an estimate of Ce³⁺'s light (PBEsol ΔSCF and a learned potential's force constants, scaled to measurement) run on La3Lu2Al3O12 [Ia-3d, #230] finished: estimated energy of Ce³⁺'s 5d-4f emission = 2.17 eV
an estimate of Ce³⁺'s light (PBEsol ΔSCF and a learned potential's force constants, scaled to measurement) run on La2ZrO5 [Pnma] finished: estimated energy of Ce³⁺'s 5d-4f emission = 1.88 eV
an estimate of Ce³⁺'s light (r2SCAN+U ΔSCF and a learned potential's force constants, scaled to measurement) run on SrAlSiN3 [Cc, #9] finished: estimated energy of Ce³⁺'s 5d-4f emission = 2.35 eV
an estimate of Ce³⁺'s light (r2SCAN+U ΔSCF and a learned potential's force constants, scaled to measurement) run on LuGG [Ia-3d, #230] finished: estimated energy of Ce³⁺'s 5d-4f emission = 2.83 eV